First-principles data

Compound & Space group & System & Functional & Remark & Result & experiment \\
\hline
NbW₂MoS₈ & #25 & - & r2SCAN+rVV10 & - & unscreened free-electron (Drude) plasma energy 1.68 eV; minimum unscreened plasma energy over polarizations 0.92 eV; lowest plasmon frequency 9.21 eV; interband transition threshold 0.35 eV; solar absorptance at zero transmittance 68 %; daylight transmittance of a 10 nm film 50 % & - \\
Ag₂CdGeTe₃Se & #8 & - & r2SCAN+rVV10 & - & elastic modulus c44 16.7 GPa; elastic modulus c55 19.3 GPa; elastic modulus c66 8.1 GPa; elastic modulus c15 0.7 GPa; elastic modulus c25 2.7 GPa; elastic modulus c35 2.1 GPa & - \\
PtP₂S₆ & #5 & - & r2SCAN+rVV10 shifted to the HSE06 gap & - & zero-frequency electronic refractive index 2.97; electronic part of the relative permittivity (εel) 8.81; n at 589 nm 3.78; birefringence in the long-wavelength limit 0.465; birefringence at 589 nm 0.879; optical absorption edge at 1 μm⁻¹ (direct transitions only) 2.16 eV & - \\
ilmenite-type CuVO₃ & #148 & calculated at 300 K & r2SCAN & - & median phonon mean free path for heat conduction 17 nm; median phonon group velocity (heat-carrying modes) 3.3 km s⁻¹; median heat-carrier lifetime 4.9 ps & - \\
Ca₂CuAg₃ & #69 & - & r2SCAN & - & orbital-resolved DOS at EF for Ca 3d (eV⁻¹ per Ca atom) 0.33; orbital-resolved DOS at EF for Cu 3d (eV⁻¹ per Cu atom) 0.055; orbital-resolved DOS at EF for Ag 4d (eV⁻¹ per Ag atom) 0.027 & - \\
SrCuScTe₃ & #63 & - & r2SCAN & - & E_form -1.30 eV per atom & - \\
BaHgAsF & #129 & - & r2SCAN & - & E_form -1.92 eV per atom & - \\
ZnBe2Se3 & Cc & - & strained cells' levels (r2SCAN, without spin-orbit coupling) & - & hole deformation potential 1.9 eV & - \\
Na₂MgSn & #194 & - & r2SCAN & - & bandgap pressure coefficient αP -29.8 meV/GPa; theoretical band gap volume deformation potential 0.74 eV; theoretical V(∂Eg^dir/∂V) -3.07 eV; incompressibility K 24.7 GPa & - \\
Ag6Si2O7 & P2/c & - & mTASK & - & n at 589 nm 2.284; n at 193 nm 1.875; absorption index k at 193 nm 0.615 & - \\
FeTa2S4 & P-3m1 & - & HSE06 & - & theoretical energy band gap 0.00 eV & - \\
SrPdV2O8 & P-3m1 & - & r2SCAN & - & atomic volume 14.7 Å^3/atom & - \\
MgBePN₃ & #8 & - & r2SCAN & - & electron effective mass m* 0.52 m₀ & - \\
Ni2SiO4 & Fd-3m & (100) surface, ending in half a plane of Ni2O4 over Si, Ni2O4, Si, Ni2O4, Si, Ni2O4 and Si, from the bulk band edges & HSE06 & - & conduction band minimum below the vacuum level 3.20 eV & - \\
SrCuO₂I & #63 & - & r2SCAN & - & energy above the ground-state hull 1 meV/atom; E_coh 4.16 eV per atom; ρ 4.85 g/cc; formation energy with SOC -1.628 eV per atom & - \\
Ba3Zn2Sb4 & C2/m & - & MACE-MPA-0 (machine-learned potential) & - & lowest Γ-point phonon frequency excluding acoustic modes (imaginary reported as negative) 40.92 cm⁻¹ & - \\
CoB2O4 & C2/c & spins parallel & PBEsol & - & magnetic moment per atom 0.43 μB/atom & - \\
gold (Au) & - & +3% strain along the [110] axis, no transverse cell relaxation & r2SCAN & - & resistivity ρ at 300 K 3.7 μΩ·cm & unstrained Au (Fm-3m): resistivity 2.21 μΩ cm (at 293 K) \\
Zr₂Mn₃Ga & #166 & at 5 gigapascals & TM & - & atomic volume 14.2 Å^3/atom & - \\
glassy Hf₀.₈₂Zr₀.₁₈O₂ & - & - & r2SCAN+rVV10 & a learned potential made the glass & electronic dielectric constant εel 4.51; zero-frequency dielectric constant 21.9 & - \\
Ir2S3 & Pbcn & - & SCAN & - & lattice parameter a 8.467 Å; b 6.001 Å; cell length c 6.141 Å & - \\
BaSr₂Au₂ & #11 & - & r2SCAN & - & smallest gold–gold separation d_min 3.11 Å; Sr–Au nearest-neighbor distance 3.19 Å; Ba–Au nearest-neighbor distance 3.33 Å & - \\
γ-magnesium hydride & #60 & Pca2_1 starting structure & PBEsol & doubtful & mean coefficient of linear thermal expansion at T = 300 K 5.832 10⁻⁶/K; mean Gruneisen parameter ⟨γ⟩ (300 K) 0.426 & - \\
KNiTiS₃ & #11 & - & r2SCAN & - & effective mass of holes in the [101] direction 0.71 m₀; effective hole mass parallel to b 1.4 m₀; hole eff. mass (5° from [101̄]) 37 m₀ & - \\